composition & method & cell volume V [Å³] \\
\hline
La2CuSbS5 (Ima2, 36 atoms per cell, single crystal, 293 K, single-crystal X-ray diffraction) & experiment & 772 \\
BiCa2VO6 (Cmc21, Z = 4, diffraction) & experiment & 590 \\
CoS2 (pyrite type, Pa-3, Z = 4) & experiment & 168 \\
SrLiCoF6 (P21/c, 36 atoms per cell, diffraction) & experiment & 472 \\
PdSb (NiAs type, P63/mmc, Z = 2) & experiment & 81 \\
C (P63/mmc, 4 atoms per cell, diffraction) & experiment & 23 \\
K3UF7 (tetragonal, I41/a, Z = 8, slowly cooled from melt) & experiment & 1560 \\
CeBMoO6 (P21/c, Z = 4, 173 K, diffraction) & experiment & 455 \\
Sc (hexagonal, P63/mmc, 2 atoms per cell) & experiment & 50 \\
HoRuSi (orthorhombic Co2Si type, Pnma, 12 atoms per cell, 300 K, powder XRD) & experiment & 209 \\
P (orthorhombic black phosphorus (A17), Cmce, 8 atoms per cell, Cmce setting, X-ray diffraction) & experiment & 152 \\
KZr2(PO4)3 (kosnarite, R-3c, hexagonal axes, Z = 6, approximate, rounded value, hexagonal setting) & experiment & 1570 \\
BaZn2P2O8 (P21/c, Z = 4, diffraction) & experiment & 768 \\
KAlSiO4 (P31c kalsilite, P31c, 14 atoms per cell, single crystal, 100 K, single-crystal XRD) & experiment & 201 \\
PbWO4 (tetragonal, I41/a, 24 atoms per cell) & experiment & 355 \\
SrSmCuS3 (Pnma, Z = 4, powder XRD) & experiment & 538 \\
HgC5NH3I2Cl2 (C2/c, 112 atoms per cell, 110 K, diffraction) & experiment & 2180 \\
Na2H4WO6 (Pbca, 104 atoms per cell, 291 K, diffraction) & experiment & 1240 \\
Nb2Al3Pd (alloy, P63/mmc, 12 atoms per cell, X-ray diffraction) & experiment & 188 \\
CaAl2H12C2O14 (P-1, 62 atoms per cell, diffraction) & experiment & 538 \\
Sc4C3 (cubic, anti-Th3P4 type, I-43d, 28 atoms per cell, carbon-rich side, in equilibrium with higher carbide, diffraction) & experiment & 374 \\
AlIr (Pm-3m, Z = 1) & experiment & 27 \\
K2UO4 (I4/mmm, Z = 2, powder, 295 K, X-ray diffraction) & experiment & 248 \\
Gd(SiNi)2 (I4/mmm, Z = 2, polycrystal, 20 K, neutron powder diffraction) & experiment & 151 \\
DyAl3 (HoAl3 type, R-3m, hexagonal axes, Z = 15) & experiment & 1150 \\
NaCoH4SO6F (P21/m, Z = 2, 298 K, diffraction) & experiment & 277 \\
InSe (rhombohedral, R3m, hexagonal axes, Z = 6) & experiment & 351 \\
C6H4O4N3Cl (P21, Z = 2, 100 K, diffraction) & experiment & 397 \\
Ho2RhIn8 (P4/mmm, Z = 1, single crystal, 1.6 K, single-crystal neutron diffraction) & experiment & 249 \\
TlBa2CaCu2O7 (tetragonal, P4/mmm, 13 atoms per cell) & experiment & 186 \\
GdAl3 (R-3m, hexagonal axes, 36 atoms per cell) & experiment & 712 \\
YbPt2 (MgCu2 type (C15), Fd-3m, Z = 8) & experiment & 430 \\